Simulation summary

When tetragonal RbK2ReO4 (space group I-4) (+0.8% biaxial strain in the (001) plane) is calculated with LC-ωPBE, the volume is 19.7 Å³ per atom. We ran r²SCAN+U on RbNa2CrF8 (space group P-1) and found that its volume is 14.2 Å³ per atom. When Cs2LiTiCl6 (space group P-3m1) is calculated with SevenNet-0 (machine-learned potential), the volume is 29.1 Å³ per atom. We ran r²SCAN on CaCuAu (space group P-6m2) and found that its volume is 21.0 Å³ per atom. We ran r²SCAN on a random alloy of Ta5Si1.5Ge1.5 (space group I4/mcm) and found that its volume is 16.1 Å³ per atom. When orthorhombic AgPaVS4 (space group Imma) is calculated with r²SCAN, the volume is 21.8 Å³ per atom. When orthorhombic FeCo3B2 (space group Fmm2) is calculated with GGA-PBEsol, the volume is 8.5 Å³ per atom. When monoclinic InGa3Al2P6 (space group C2) is calculated with HSE, the volume is 21.2 Å³ per atom. When monoclinic Ba8Sr2Ga (space group C2/m) is calculated with r²SCAN, the volume is 57.9 Å³ per atom. When Y2CuAgSe4 (space group Pm) (-2.4% biaxial strain in the (001) plane) is calculated with GGA-PBEsol, the volume is 23.1 Å³ per atom. When trigonal CdZnW2N4 (space group P-3m1) is calculated with r²SCAN+rVV10, the volume is 10.5 Å³ per atom. As measured, BaNbO3 (Pm-3m) at ambient pressure has a volume of 13.18 Å³/atom (diffraction). We ran HSE on cubic perovskite BaNbO3 (at 2 GPa) and found that its volume is 13.4 Å³ per atom.